First-principles data

PET-OMATPES (a learned potential that was trained on r2SCAN), at its own relaxed structure and not DFT's predicts that CdSiO3 in P21/c has an atomic volume of 12.8 Å³ per atom. As measured, it has a volume of 12.62 Å³/atom (293 K, diffraction). DFT-r2SCAN gives CdAl<sub>2</sub>S<sub>4</sub> in I4/m, no. 87 an atomic volume of 23.1 Å³ per atom. Measurements on CdAl2S4 (I-4) find a volume of 22.82 Å³/atom (diffraction). r2SCAN+rVV10 gives Rb<sub>2</sub>Ce<sub>3</sub>S<sub>6</sub> in C2/m, no. 12 an atomic volume of 31.4 Å³ per atom. DFT-r2SCAN predicts that Th<sub>2</sub>Zn<sub>17</sub> in R-3m, no. 166 has an atomic volume of 15.9 Å³ per atom. When Th2Zn17 (R-3m) is measured, the volume is 16.35 Å³/atom (diffraction). DFT (LDA) predicts that VCo<sub>2</sub>Ge in Fm-3m, no. 225 (remark: doubtful) has an atomic volume of 11.2 Å³ per atom. PET-OMat-S (machine-learned potential) predicts that ZrCu2Sb in P63/mmc has an atomic volume of 17.5 Å³ per atom. DFT-r2SCAN predicts that WMo2Cr in P4/mmm has an atomic volume of 14.8 Å³ per atom. DFT-r2SCAN gives TaVGe2 in P21/m an atomic volume of 15.7 Å³ per atom. DFT-r2SCAN gives Ta<sub>6</sub>NbRu<sub>2</sub> in C2/m, no. 12 an atomic volume of 16.9 Å³ per atom. r2SCAN+rVV10 predicts that C<sub>4</sub>H<sub>5</sub>N<sub>5</sub>O<sub>2</sub> in P2<sub>1</sub>/c, no. 14 has an atomic volume of 9.6 Å³ per atom. In experiments on it, the volume is 10.53 Å³/atom (298 K, diffraction). DFT-r2SCAN predicts that ZrCr<sub>6</sub>Ge<sub>6</sub> in Amm2, no. 38 has an atomic volume of 15.1 Å³ per atom. DFT-PBEsol gives PdNiSi in P4/nmm, no. 129 an atomic volume of 12.4 Å³ per atom. PET-OMAD-S (machine-learned potential) predicts that Al<sub>3</sub>NPAs in P3m1, no. 156 ((11-20) biaxial strain, ε = -0.5%) has an atomic volume of 17.5 Å³ per atom. DFT-PBEsol gives SnCuGe in F-43m, no. 216 an atomic volume of 19.3 Å³ per atom. PET-OMat-S (machine-learned potential) gives LaRuC<sub>2</sub> in Cmcm, no. 63 an atomic volume of 14.5 Å³ per atom. DFT-r2SCAN gives La<sub>3</sub>NiZn in C2/m, no. 12 an atomic volume of 26.0 Å³ per atom. DFT-r2SCAN gives Y<sub>3</sub>NiZn<sub>2</sub> in P2/m, no. 10 an atomic volume of 21.3 Å³ per atom. DFT-HSE06 gives BaReF6 in R-3 an atomic volume of 23.3 Å³ per atom. DFT-r2SCAN gives Rh3Ir in Pm-3m an atomic volume of 13.8 Å³ per atom. DFT-r2SCAN gives RuPdP in P4/nmm, no. 129 an atomic volume of 14.8 Å³ per atom. HSE06+D3 predicts that BaSiAs<sub>2</sub> in I-42d, no. 122 has an atomic volume of 25.4 Å³ per atom. B3LYP predicts that KCoO<sub>2</sub> in P4/nmm, no. 129 ((001) biaxial strain, ε = -2%) (remark: not the ground state) has an atomic volume of 14.6 Å³ per atom. Experimentally, unstrained KCoO2 (P4/nmm) has a volume of 14.36 Å³/atom (diffraction). DFT-r2SCAN gives Zr<sub>3</sub>Mo in Imm2, no. 44 an atomic volume of 21.1 Å³ per atom. DFT-r2SCAN gives ZrPd<sub>5</sub>Au<sub>2</sub> in Pbam, no. 55 an atomic volume of 16.1 Å³ per atom. DFT-r2SCAN predicts that Ca<sub>2</sub>Cu<sub>4</sub>ZnGe<sub>3</sub> in P-4m2, no. 115 has an atomic volume of 17.1 Å³ per atom. DFT-HSE06 gives Na<sub>4</sub>ZnAsP in R3m, no. 160 an atomic volume of 26.2 Å³ per atom. CHGNet 0.3.0+D3(BJ) (machine-learned potential) predicts that Ag<sub>5</sub>BrI<sub>4</sub> in I4/mmm, no. 139 has an atomic volume of 26.8 Å³ per atom. DFT-HSE06 predicts that Mo<sub>4</sub>Co<sub>3</sub> in P6/mmm, no. 191 has an atomic volume of 12.9 Å³ per atom. DFT-r2SCAN predicts that TiRhAl in P63/mmc has an atomic volume of 14.7 Å³ per atom. rVV10 predicts that TiPt<sub>2</sub>Se<sub>6</sub> in P-3m1, no. 164 (2 GPa) has an atomic volume of 21.5 Å³ per atom. DFT-r2SCAN predicts that Mg<sub>3</sub>Zn<sub>2</sub>In in P4/mmm, no. 123 has an atomic volume of 19.2 Å³ per atom. r2SCAN+rVV10 gives CeNpSe2S in Cmcm an atomic volume of 26.8 Å³ per atom.